Calculated properties

Crystal & Symmetry & System & expt. & Theory & Result \\
\hline
MoAlB MAB phase & - & - & linear thermal expansion coefficient 9.5 10⁻⁶/K (polycrystal, 298 to 1573 K, push-rod dilatometry), standard entropy 53.31 J/(mol K) (layered orthorhombic MoAlB, ceramic, 298 K, relaxation calorimetry) & GGA-PBEsol & lowest optical-branch frequency at the BZ center (negative for an imaginary mode) 177.8 cm-1; orientation-averaged linear thermal expansion coefficient α_L(300 K) 6.725 10⁻⁶/K; thermodynamic Grüneisen parameter γ_th at 300 K 1.598; C_p at 300 K 58.20 J/(mol K); S(298.15 K) 51.63 J/(mol K) \\
TaSi2C3 & I-4m2 & - & - & PET-OMAD-S (machine-learned potential) & lowest optical-branch frequency at the BZ center (negative for an imaginary mode) 163.9 cm-1; orientation-averaged linear thermal expansion coefficient α_L(300 K) 1.216 10⁻⁶/K; thermodynamic Grüneisen parameter γ_th at 300 K 0.327; C_p at 300 K 96.54 J/(mol K); S(298.15 K) 89.10 J/(mol K) \\
B11 TiAg & P4/nmm & - & - & PET-OMAD-S (machine-learned potential) & lowest optical-branch frequency at the BZ center (negative for an imaginary mode) 92.02 cm-1; orientation-averaged linear thermal expansion coefficient α_L(300 K) 13.78 10⁻⁶/K; thermodynamic Grüneisen parameter γ_th at 300 K 1.936; C_p at 300 K 48.26 J/(mol K); S(298.15 K) 68.58 J/(mol K) \\
Ir3Ni intermetallic & P-6m2 & - & - & PET-OMAD-S (machine-learned potential) & lowest optical-branch frequency at the BZ center (negative for an imaginary mode) 87.71 cm-1; orientation-averaged linear thermal expansion coefficient α_L(300 K) 7.454 10⁻⁶/K; linear thermal expansion coefficient perpendicular to the c axis at 300 K 5.924 10⁻⁶/K; α_c at 300 K 10.51 10⁻⁶/K; thermodynamic Grüneisen parameter γ_th at 300 K 2.486; C_p at 300 K 96.52 J/(mol K) \\
Al2SbP & P3m1 & - & - & GGA-PBEsol & lowest optical-branch frequency at the BZ center (negative for an imaginary mode) 63.40 cm-1; orientation-averaged linear thermal expansion coefficient α_L(300 K) 3.165 10⁻⁶/K; thermodynamic Grüneisen parameter γ_th at 300 K 0.419; C_p at 300 K 87.84 J/(mol K); S(298.15 K) 111.72 J/(mol K) \\
antiperovskite Ti3InC & Pm-3m & - & - & GGA-PBEsol & lowest optical-branch frequency at the BZ center (negative for an imaginary mode) 169.2 cm-1; orientation-averaged linear thermal expansion coefficient α_L(300 K) 6.782 10⁻⁶/K; thermodynamic Grüneisen parameter γ_th at 300 K 1.356; C_p at 300 K 107.35 J/(mol K); S(298.15 K) 121.95 J/(mol K) \\
LaOs2Si2 & I4/mmm & - & - & PET-OMAD-S (machine-learned potential) & lowest optical-branch frequency at the BZ center (negative for an imaginary mode) 102.5 cm-1; orientation-averaged linear thermal expansion coefficient α_L(300 K) 7.145 10⁻⁶/K; thermodynamic Grüneisen parameter γ_th at 300 K 1.376; C_p at 300 K 113.20 J/(mol K); S(298.15 K) 154.45 J/(mol K) \\
L21 ScNi2Ga & - & - & - & PET-OMAD-S (machine-learned potential) & lowest optical-branch frequency at the BZ center (negative for an imaginary mode) 121.1 cm-1; orientation-averaged linear thermal expansion coefficient α_L(300 K) 14.63 10⁻⁶/K; thermodynamic Grüneisen parameter γ_th at 300 K 2.060; C_p at 300 K 96.48 J/(mol K); S(298.15 K) 133.08 J/(mol K) \\
potassium indium selenide KInSe2 & I4/mcm & - & - & PET-OMAD-S (machine-learned potential) & lowest optical-branch frequency at the BZ center (negative for an imaginary mode) 62.32 cm-1; orientation-averaged linear thermal expansion coefficient α_L(300 K) 35.91 10⁻⁶/K; linear thermal expansion coefficient perpendicular to the c axis at 300 K 51.82 10⁻⁶/K; α_c at 300 K 4.089 10⁻⁶/K; thermodynamic Grüneisen parameter γ_th at 300 K 1.538; C_p at 300 K 101.48 J/(mol K) \\
potassium arsenide K3As & P63/mmc & - & - & PET-OMAD-S (machine-learned potential) & lowest optical-branch frequency at the BZ center (negative for an imaginary mode) 45.22 cm-1; orientation-averaged linear thermal expansion coefficient α_L(300 K) 40.06 10⁻⁶/K; linear thermal expansion coefficient perpendicular to the c axis at 300 K 45.62 10⁻⁶/K; α_c at 300 K 28.93 10⁻⁶/K; thermodynamic Grüneisen parameter γ_th at 300 K 1.443; C_p at 300 K 103.16 J/(mol K) \\
indium aluminum arsenide In3AlAs4 & P-4m2 & - & - & PET-OMAD-S (machine-learned potential) & lowest optical-branch frequency at the BZ center (negative for an imaginary mode) 44.71 cm-1; orientation-averaged linear thermal expansion coefficient α_L(300 K) 6.395 10⁻⁶/K; thermodynamic Grüneisen parameter γ_th at 300 K 0.731; C_p at 300 K 188.40 J/(mol K); S(298.15 K) 294.16 J/(mol K) \\
cesium lanthanum sulfide CsLaS2 & R-3m & - & - & PET-OMAD-S (machine-learned potential) & lowest optical-branch frequency at the BZ center (negative for an imaginary mode) 53.84 cm-1; orientation-averaged linear thermal expansion coefficient α_L(300 K) 14.39 10⁻⁶/K; linear thermal expansion coefficient perpendicular to the c axis at 300 K 2.072 10⁻⁶/K; α_c at 300 K 39.04 10⁻⁶/K; thermodynamic Grüneisen parameter γ_th at 300 K 1.295; C_p at 300 K 97.96 J/(mol K) \\
niggliite (PtSn) & - & - & heat capacity 50.2 J/(mol K) (298.15 K) & GGA-PBEsol & lowest optical-branch frequency at the BZ center (negative for an imaginary mode) 76.81 cm-1; orientation-averaged linear thermal expansion coefficient α_L(300 K) 9.397 10⁻⁶/K; linear thermal expansion coefficient perpendicular to the c axis at 300 K 10.40 10⁻⁶/K; α_c at 300 K 7.389 10⁻⁶/K; thermodynamic Grüneisen parameter γ_th at 300 K 2.029; C_p at 300 K 49.76 J/(mol K) \\
copper thallium sulfide Cu2TlS2 & I4/mmm & - & - & GGA-PBEsol & lowest optical-branch frequency at the BZ center (negative for an imaginary mode) 36.10 cm-1; orientation-averaged linear thermal expansion coefficient α_L(300 K) 27.75 10⁻⁶/K; thermodynamic Grüneisen parameter γ_th at 300 K 1.913; C_p at 300 K 125.70 J/(mol K); S(298.15 K) 202.85 J/(mol K) \\
ScCuAs2 & P4/nmm & - & - & PET-OMAD-S (machine-learned potential) & lowest optical-branch frequency at the BZ center (negative for an imaginary mode) 86.52 cm-1; orientation-averaged linear thermal expansion coefficient α_L(300 K) 11.14 10⁻⁶/K; thermodynamic Grüneisen parameter γ_th at 300 K 1.366; C_p at 300 K 95.92 J/(mol K); S(298.15 K) 135.08 J/(mol K) \\
rhombohedral Al4C3 & - & at 20 GPa & Al4C3 (R-3m) at ambient pressure: heat capacity 117 J/(mol K) (300 K) & GGA-PBEsol & lowest optical-branch frequency at the BZ center (negative for an imaginary mode) 163.7 cm-1; orientation-averaged linear thermal expansion coefficient α_L(300 K) 3.349 10⁻⁶/K; linear thermal expansion coefficient perpendicular to the c axis at 300 K 2.885 10⁻⁶/K; α_c at 300 K 4.276 10⁻⁶/K; thermodynamic Grüneisen parameter γ_th at 300 K 0.987; C_p at 300 K 106.96 J/(mol K) \\
CdHgSeTe & P3m1 & - & - & GGA-PBEsol & lowest optical-branch frequency at the BZ center (negative for an imaginary mode) 23.84 cm-1; orientation-averaged linear thermal expansion coefficient α_L(300 K) 4.389 10⁻⁶/K; linear thermal expansion coefficient perpendicular to the c axis at 300 K 5.581 10⁻⁶/K; α_c at 300 K 2.006 10⁻⁶/K; thermodynamic Grüneisen parameter γ_th at 300 K 0.465; C_p at 300 K 97.44 J/(mol K) \\
Ge5C & I-4m2 & - & - & PET-OMAD-S (machine-learned potential) & lowest optical-branch frequency at the BZ center (negative for an imaginary mode) 68.45 cm-1; orientation-averaged linear thermal expansion coefficient α_L(300 K) 5.812 10⁻⁶/K; thermodynamic Grüneisen parameter γ_th at 300 K 0.780; C_p at 300 K 132.06 J/(mol K); S(298.15 K) 170.70 J/(mol K) \\
AlB2-type NbB2 & P6/mmm & - & linear thermal expansion coefficient 8.2 10⁻⁶/K (mean coefficient, dilatometry), linear thermal expansion coefficient 5.51 10⁻⁶/K (polycrystal, in the basal plane, 298 to 1023 K, high-temperature X-ray diffraction), linear thermal expansion coefficient 8.4 10⁻⁶/K (along c), heat capacity 48 J/(mol K) (hexagonal) & PET-OMAD-S (machine-learned potential) & lowest optical-branch frequency at the BZ center (negative for an imaginary mode) 402.5 cm-1; orientation-averaged linear thermal expansion coefficient α_L(300 K) 7.337 10⁻⁶/K; linear thermal expansion coefficient perpendicular to the c axis at 300 K -4.373 10⁻⁶/K; α_c at 300 K 30.76 10⁻⁶/K; thermodynamic Grüneisen parameter γ_th at 300 K 1.820; C_p at 300 K 50.52 J/(mol K) \\
delta′-NbN & P63/mmc & - & NbN (cubic, Fm-3m): linear thermal expansion coefficient 10.1 10⁻⁶/K (293 to 1273 K); NbN (phase not stated): linear thermal expansion coefficient 10.1 10⁻⁶/K (293 to 543 K), heat capacity 43.35 J/(mol K) (298 K) & GGA-PBEsol & lowest optical-branch frequency at the BZ center (negative for an imaginary mode) 175.8 cm-1; orientation-averaged linear thermal expansion coefficient α_L(300 K) 4.727 10⁻⁶/K; linear thermal expansion coefficient perpendicular to the c axis at 300 K 6.184 10⁻⁶/K; α_c at 300 K 1.813 10⁻⁶/K; thermodynamic Grüneisen parameter γ_th at 300 K 1.654; C_p at 300 K 37.18 J/(mol K) \\
hcp Sc & - & - & linear thermal expansion coefficient 10.2 10⁻⁶/K (polycrystal, 295 K, CRC Handbook value), Grüneisen parameter 1.16 (hcp (α), 298 K), heat capacity 25.5 J/(mol K) (298.15 K, evaluated compilation), standard entropy 34.6 J/(mol K) (298.15 K, evaluated compilation) & PET-OMAD-S (machine-learned potential) & lowest optical-branch frequency at the BZ center (negative for an imaginary mode) 135.3 cm-1; orientation-averaged linear thermal expansion coefficient α_L(300 K) 9.018 10⁻⁶/K; thermodynamic Grüneisen parameter γ_th at 300 K 0.781; C_p at 300 K 24.00 J/(mol K); S(298.15 K) 34.72 J/(mol K) \\
antiperovskite Sc3InC & - & - & - & GGA-PBEsol & lowest optical-branch frequency at the BZ center (negative for an imaginary mode) 140.6 cm-1; orientation-averaged linear thermal expansion coefficient α_L(300 K) 7.961 10⁻⁶/K; thermodynamic Grüneisen parameter γ_th at 300 K 1.271; C_p at 300 K 110.25 J/(mol K); S(298.15 K) 131.00 J/(mol K) \\
indium scandium nitride InScN2 & R3m & - & - & PET-OMAD-S (machine-learned potential) & lowest optical-branch frequency at the BZ center (negative for an imaginary mode) 102.2 cm-1; orientation-averaged linear thermal expansion coefficient α_L(300 K) 3.935 10⁻⁶/K; thermodynamic Grüneisen parameter γ_th at 300 K 0.749; C_p at 300 K 76.96 J/(mol K); S(298.15 K) 79.08 J/(mol K) \\
Cd2SSe & P3m1 & - & - & PET-OMAD-S (machine-learned potential) & lowest optical-branch frequency at the BZ center (negative for an imaginary mode) 36.45 cm-1; orientation-averaged linear thermal expansion coefficient α_L(300 K) 4.573 10⁻⁶/K; linear thermal expansion coefficient perpendicular to the c axis at 300 K 4.844 10⁻⁶/K; α_c at 300 K 4.029 10⁻⁶/K; thermodynamic Grüneisen parameter γ_th at 300 K 0.507; C_p at 300 K 94.80 J/(mol K) \\